Computed values

Within PBEsol+DMFT, HfV2C2 (Immm, no. 71) is found to have an electronic heat capacity coefficient γ of 4.285 mJ/(mol K²). Zr4CuC2S (P-6m2, no. 187) was studied in r2SCAN meta-GGA, where its energy above hull equals 94 meV/atom, its cohesive energy equals 6.60 eV/atom, its states at Fermi level equals 0.55 per eV per atom, its unenhanced Sommerfeld coefficient equals 10.32 mJ/(mol K²) and its density equals 6.36 g/cm³. MnTi2N3 (P-3m1) was studied in r2SCAN, quasi-harmonic to first order, at constant pressure, with the electrons' part, if any, where its heat capacity at constant pressure at 300 K by r2SCAN equals 120.0 J/(mol K). Measurements on LaFe2Ge2 (I4/mmm) find a Sommerfeld coefficient of 36 mJ/(mol K²) (from the heat capacity). Within PBEsol+DMFT, LaFe2Ge2 (I4/mmm, no. 139) is found to have an electronic heat capacity coefficient γ of 11.725 mJ/(mol K²).